| formula | unit cell volume [Å³], experimental |
|---|---|
| Y2CF2 (P-3m1, Z = 1, 300 K, powder XRD) | 73.25 |
| HoHSO5 (P21/c, 64 atoms per cell, 100 K, diffraction) | 698.2 |